[r2SCAN] BaPd5 (P6/mmm), (10-10) surface, ending in half a plane of BaPd over Pd: work function Φ = 2.80 eV
[SOGGA] tetragonal Ga2Se3 (#109): lowest optical phonon frequency at Γ (imaginary shown as negative) = 42.18 cm-1, mean electronic dielectric constant ε_∞ = 6.335, n_avg (long-wavelength limit, mean over directions) = 2.517, extraordinary minus ordinary refractive index = -0.103 [lab value: Ga2Se3 (F-43m): refractive index = 2.7 (Wemple-DiDomenico fit to the index from reflectance below the gap); Ga2Se3 (phase not stated): electronic permittivity = 8.9]
[HSEsol] orthorhombic Sc2S3 (#36): low-frequency dielectric constant = 17.1
[r2SCAN+rVV10] tetragonal Zr4Ir (#87), (210) face: surface energy σ = 1.97 J/m²